{"formula": "AgCuSe", "sg": "Pnma", "xc": "r²SCAN", "formation energy from the elements [eV/atom]": -0.12}
{"formula": "Bi4MnS7", "sg": "P-3m1", "xc": "r²SCAN+rVV10", "formation energy from the elements [eV/atom]": -0.52}
{"formula": "AgCd2F5", "sg": "P3m1", "xc": "r²SCAN", "formation energy from the elements [eV/atom]": -2.08}
{"formula": "PdAuAl", "sg": "Cmcm", "xc": "r²SCAN", "formation energy from the elements [eV/atom]": -0.58}
{"formula": "Ba3Bi5", "sg": "Fdd2", "xc": "r²SCAN+rVV10", "formation energy from the elements [eV/atom]": -0.90}
{"formula": "C4Cr4U", "sg": "I4/m", "xc": "optB88-vdW", "remark": "doubtful: it includes the strain energy of another functional's geometry", "formation energy from the elements [eV/atom]": -0.22}
{"formula": "Cd2ClF3", "sg": "Cmcm", "xc": "r²SCAN", "formation energy from the elements [eV/atom]": -2.16}
{"formula": "rock salt LaSb", "xc": "vdW-DF2", "formation energy from the elements [eV/atom]": -1.31, "experiment": "formation enthalpy -261.1 kJ/mol (300 K, direct-reaction isoperibol calorimetry)"}
{"formula": "Mo4O15Y2", "sg": "P21/c", "xc": "r²SCAN", "formation energy from the elements [eV/atom]": -2.61}
{"formula": "BaLaAu2Sn2", "sg": "P-3m1", "xc": "SevenNet-0 (machine-learned potential)", "formation energy from the elements [eV/atom]": -0.84}
{"formula": "Cu16Fe7MnSe32Sn8", "sg": "I-42m", "xc": "r²SCAN", "formation energy from the elements [eV/atom]": -0.38}
{"formula": "beta-BH4K", "xc": "PET-OMATPES (a learned potential that was trained on r²SCAN), at its own relaxed structure and not DFT's", "formation energy from the elements [eV/atom]": -0.47, "experiment": "BH4K (Fm-3m): formation enthalpy -227.4 kJ/mol, or -0.3928 eV/atom (298 K)"}
{"formula": "Ca3O12SrV4", "sg": "Pm", "xc": "r²SCAN+U", "formation energy from the elements [eV/atom]": -2.94}
{"formula": "Cd3O6S", "sg": "P-1", "xc": "r²SCAN", "formation energy from the elements [eV/atom]": -1.42}
{"formula": "Zr2TiAuN", "sg": "P4/mmm", "xc": "MACE-MPA-0 (machine-learned potential)", "formation energy from the elements [eV/atom]": -0.98}
{"formula": "Y2MgS4", "sg": "Cmmm", "xc": "r²SCAN+rVV10", "formation energy from the elements [eV/atom]": -2.12}